DFT results

DFT-r2SCAN gives MgO (Pm-3m, No. 221) a volume per atom of 9.0 A^3/atom. When MgO (Fm-3m) is measured, the volume is 9.28 Å³/atom (77 K, diffraction).
DFT-r2SCAN gives CrCoRu (P21/m, No. 11) a shear modulus G of 102 GPa, a Young's modulus of 254 GPa, a Poisson's coefficient ν of 0.25, a theoretical density of 9.43 g/cc, a bulk modulus of elasticity of 166 GPa and a universal anisotropy index A^U of 0.15.
DFT-PBEsol predicts that KErO2 (R-3m) (+0.8% uniaxial strain along [0001]) has a c of 18.55 Å. Experiment gives unstrained KErO2 (R-3m) a = 3.43, c = 18.58 Å.
DFT-r2SCAN predicts that La2Pd3Ga2 (Cmcm, No. 63) has an elastic stiffness C11 of 137 GPa, an elastic stiffness C12 of 69.2 GPa, an elastic stiffness C13 of 83.6 GPa, an elastic stiffness C22 of 133 GPa, an elastic stiffness C23 of 73.4 GPa and an elastic stiffness C33 of 114 GPa.
r²SCAN+rVV10 predicts that RbGdS2 (R-3m, No. 166) (at 300 K) has a κ_L along a of 5.1 W m⁻¹ K⁻¹, a phonon thermal conductivity along b of 5.1 W m⁻¹ K⁻¹ and a phonon thermal conductivity parallel to c of 2.9 W m⁻¹ K⁻¹.
HSE06+D3 gives HgSnS3 (P21/m) a net spin moment of 0.00 μ_B/atom.
DFT-r2SCAN gives Na4Lu(CO3)3F (Cc, No. 9) a ΔE_hull of 0.0 meV/atom, an atomization energy per atom of 5.44 eV atom⁻¹ and a theoretical density of 3.63 g/cc.
DFT-r2SCAN predicts that Zn2NBr (Pna21) has an average Zn vibrational frequency ω_av of 156 cm-1, an average N vibrational frequency ω_av of 593 cm-1 and an average Br vibrational frequency ω_av of 93 cm-1.
DFT-HSE06 predicts that SrZrO3 (R-3c, No. 167) has a calculated direct band gap of 5.37 eV and a calculated E_g^SOC of 5.24 eV.
DFT-HSE06 gives Li2HgZnCl6 (R3, No. 146) a calculated direct band gap of 3.59 eV, a calculated E_g^SOC of 3.54 eV and a calculated lowest direct energy gap with spin–orbit effects of 3.57 eV.
DFT-PBEsol predicts that Cu2GaAlO4 (P-3m1, No. 164) (at 8 GPa) has a lowest optical phonon frequency at Γ (imaginary shown as negative) of 55.06 cm-1, an orientation-averaged phonon thermal conductivity at 300 K of 46.98 W m⁻¹ K⁻¹, a κ_L perpendicular to c at 300 K of 41.93 W m⁻¹ K⁻¹, a lattice thermal conductivity in the c direction at 300 K of 57.10 W m⁻¹ K⁻¹ and an average lattice thermal conductivity of the isotopically pure crystal at 300 K of 47.83 W m⁻¹ K⁻¹.
r²SCAN+U predicts that NaPuO2(CO3) (P63/mmc, No. 194) has a maximum spin moment within an atomic sphere of 2.42 μB.